SO<sub>3</sub>I<sub>2</sub>Cl (P-1) was studied in HSE06+D3, where its calculated least direct gap equals 1.45 eV and its energy above competing phases equals 51 meV/atom. Within DFT (r2SCAN), γ′-V2O5 (Pnma) is found to have a calculated least direct gap of 1.39 eV. Experimentally, V2O5 (Pmmn) has a smallest direct gap of 2.3 eV (powder, diffuse reflectance). cassiterite (tin dioxide) (+1% [001] uniaxial strain) was studied in rigid-ion Morse (force field), where its volume equals 12.0 Å³/atom. Measurements on unstrained SnO2 (P42/mnm) find a volume of 11.92 Å³/atom (diffraction). Within r²SCAN+U, Fe<sub>2</sub>ScVO<sub>6</sub> (R3) is found to have a density of 4.74 g/cm³. V3ReOs4Si (R-3) was studied in DFT (r2SCAN), where its density equals 15.46 g/cm³, its energy above competing phases equals 30 meV/atom, its cohesive energy equals 6.86 eV/atom and its states at Fermi level equals 0.59 per eV per atom. TaNb<sub>3</sub> (Fm-3m) was studied in DFT (PBE), where its volume equals 18.1 Å³/atom. Rb<sub>2</sub>AgPtI<sub>6</sub> (P2<sub>1</sub>/c) (spin-restricted) was studied in r²SCAN+rVV10, where its density equals 5.67 g/cm³, its cohesive energy equals 2.76 eV/atom and its states at Fermi level equals 0.242 per eV per atom. Ca<sub>2</sub>Pt<sub>2</sub>Be (Immm) was studied in DFT (r2SCAN), where its energy of formation equals -0.89 eV/atom. NaRh<sub>2</sub>P<sub>2</sub> (I4/mmm) was studied in DFT (r2SCAN), where its share of sunlight that a flat surface absorbs equals 53 %, its plasmonic quality −ε1/ε2 at 633 nm equals 0.00 and its reflectance at 633 nm equals 38 %. A neutral v<sub>Ca</sub> center in CaPbF<sub>4</sub> (R-3m) (in-plane biaxial strain of -1%, (0001) orientation (pseudocubic {111}), 24-atom simulation cell, elemental phases as reference) was studied in SevenNet-l3i5 (machine-learned potential), where its defect formation energy equals 10.21 eV. Within PET-OMAD-S+D3(BJ) (machine-learned potential), zinc oxide (F-43m) (biaxially strained by -2% in the (001) plane) is found to have a volume of 11.5 Å³/atom. As measured, unstrained ZnO (P63mc) has a volume of 11.90 Å³/atom (293 K, diffraction). Within r²SCAN+rVV10, KFePO<sub>4</sub> (I-4) is found to have a volume of 14.6 Å³/atom. Within DFT (r2SCAN), ReP<sub>2</sub> (P6<sub>3</sub>/mmc) is found to have a lowest optical phonon at the zone centre (negative if imaginary) of 77.64 cm⁻¹. MnNb<sub>4</sub>N<sub>5</sub> (R3m) was studied in DFT (r2SCAN), where its largest atomic moment equals 3.43 μB, its magnetisation equals 0.00 T and its size of the spin polarisation at Fermi level equals 0.0 %. NaAlSiS<sub>4</sub> (I222) was studied in DFT (r2SCAN), where its net moment equals 0.00 μB/atom. TiTaSi<sub>2</sub> (P4/mmm) was studied in LAK (remark: doubtful), where its mean Fermi velocity equals 5.090 10⁵ m/s. Within DFT (PBEsol), Zr<sub>2</sub>VCN<sub>2</sub> (I4mm) (remark: doubtful) is found to have a density of 6.801 g/cm³, a mean distance to the nearest neighbour of 2.129 Å, a lattice constant a of 3.167 Å, a lattice constant c of 13.31 Å and a mean distance from the Zr site to its 6 nearest neighbours of 2.247 Å. Within r²SCANh, PbMg<sub>2</sub>MoO<sub>6</sub> (Cmcm) is found to have a calculated band gap of 2.83 eV. Within DFT (r2SCAN), BaTaPN<sub>4</sub> (I-4) is found to have a density of 5.42 g/cm³, an energy above competing phases of 116 meV/atom and a cohesive energy of 5.73 eV/atom. CsRbH<sub>2</sub> (P4/mmm) was studied in DFT (PBEsol), where its volume equals 28.7 Å³/atom. Within hybrid DFT (HSE06), KReO4 (I41/a) is found to have a calculated band gap of 5.67 eV. Within DFT (r2SCAN), YRu3B2 (P6/mmm) is found to have an energy of formation of -0.51 eV/atom. Within DFT (r2SCAN), rock-salt lanthanum monosulfide (Fm-3m) (at 0.5 GPa) is found to have a calculated band gap of 0.00 eV. When LaS (Fm-3m) at ambient pressure is measured, the band gap is 0 eV (a metal, no gap). ZB indium phosphide (+2% [111] uniaxial strain) was studied in DFT (LDA), where its volume equals 24.9 Å³/atom. Measurements on unstrained InP (F-43m) find a volume of 25.27 Å³/atom (diffraction). Within rev-vdW-DF2, NaHCl<sub>2</sub> (P6<sub>3</sub>/mmc) is found to have an exfoliation energy of 7.0 meV/Å². Within DFT (LDA), a nanosheet of boron nitride (P-6m2) (3-layer) is found to have a cleavage energy of 0.16 J/m2. Within DFT (PBEsol), InAlN2 (P3m1) (on the lattice of InGaN2) is found to have a mean electron mass of 0.13 m_e. Within HSE06+D3, CsCd<sub>2</sub>Br<sub>5</sub> (Cmmm) is found to have a net moment of 0.00 μB/atom. Within DFT (PBEsol), Ta<sub>2</sub>WRu (P4/mmm) is found to have a volume of 16.0 Å³/atom. Fe<sub>3</sub>As (P6<sub>3</sub>/mmc) was studied in DFT (r2SCAN), where its volume equals 12.6 Å³/atom. Sn<sub>2</sub>Ge<sub>5</sub>Te<sub>2</sub>I<sub>10</sub> (P-3m1) (gap: HSE06, wavelength: 589, thickness: 500) was studied in r²SCAN+rVV10 with independent particles and HSE06's gap, where absorption reaches 1 per μm (remark: by direct transitions alone, 0.23 eV above the indirect gap), where its photon energy at which absorption reaches 1 per μm equals 0.93 eV. Within DFT (r2SCAN), Th<sub>5</sub>ScSi<sub>4</sub> (P4/m) is found to have a highest vibration at Γ, without the longitudinal shift of 324 cm⁻¹, a lowest optical vibration of 66 cm⁻¹ and a frequency of Sc in step with its own copies of 152 cm⁻¹.